Calculated properties

* TiCr₅Ga₂ intermetallic in P4̄m2: r²SCAN nearest neighbours (Ti–Cr) 2.41 Å, nearest neighbours (Cr–Cr) 2.44 Å, nearest neighbours (Cr–Ga) 2.68 Å
* SrAu₂P₄ (strontium gold phosphide) in Fddd: r²SCAN vibrational free energy (50 K) 37 meV/atom, vibrational free energy (100 K) 32 meV/atom, vibrational free energy (200 K) 10 meV/atom, vibrational free energy (298 K) -21 meV/atom, vibrational free energy (600 K) -158 meV/atom, vibrational free energy (1000 K) -397 meV/atom
* SrMgZrPt2 in I-4m2: HSE (remark: without LO-TO splitting) top optical phonon 297 cm-1
* InHf₂GeTe₂ in P6₃/mmc: r²SCAN energy of formation -0.69 eV/atom
* Fe₃GaO₆ (iron gallium oxide) in P3: HSE largest atomic moment 3.97 μB, magnetisation 0.20 T, lead of parallel spins over the best other order -196 meV per magnetic atom
* HfNiSb in P-6m2: r²SCAN interband ε2 (0.5 eV) 6.9, interband ε2 (0.75 eV) 17, interband ε2 (1 eV) 14, interband ε2 (1.25 eV) 19, interband ε2 (1.5 eV) 17, interband ε2 (2 eV) 15
* C₉H₁₉BN₄O₅ in Cc: r²SCAN+rVV10 electron density of states mass 1.8 m_e, effective density of conduction states at 300 K 6.2e+19 per cm³, distance to the next conduction band 0.00 eV, hole mass 16 m_e, hole density of states mass 11 m_e, effective density of valence states at 300 K 9e+20 per cm³
* InUBr₅ (indium uranium bromide) in C2/c: r²SCAN+U volume 39.6 Å³/atom
* K₂AgAuS₂ (potassium silver gold sulfide) in C2/m, (010) face, 12.6 Å film: HISS calculated smallest direct gap 3.423 eV
* C₂O₃F₆ in P1̄: r²SCAN+rVV10 volume 11.6 Å³/atom; vs observed: volume 12.73 Å³/atom (diffraction)
* BeHgGeTe₄ in I4̄: SevenNet-0 (machine-learned potential) lowest optical phonon at the zone centre (negative if imaginary) 40.19 cm⁻¹
* Sr₂Sc₃InO₈ (strontium scandium indium oxide) in Cm: HSE (remark: doubtful: it includes the strain energy of another functional's geometry) energy of mixing from SrSc2O4 and SrIn2O4 in the Cmcm structure 7.728 meV/atom
* NiRhP (nickel rhodium phosphide) in P4/nmm: r²SCAN calculated band gap 0.00 eV
* Ti₂HfZn intermetallic in I4/mmm, on the lattice of Ti2NbZn: GGA-PBEsol resistivity from phonons at 300 K (in the basal plane) 37.66 μΩ cm, resistivity from phonons at 300 K (along c) 41.85 μΩ cm, electron-phonon coupling constant λ 0.257, electrons' mean free path at 300 K 5.995 nm
* Cs₂SnHgBr₆ (cesium tin mercury bromide) in Fm3̄m, neutral tin vacancy defect (Vac_{Sn}), 40-atom cell: LDA largest spin moment on one atom 0.000 μB
* Hg₃Cd₅S₇Se in P3m1: BEEF-vdW hole mass (harmonic mean over directions) 0.185 m_e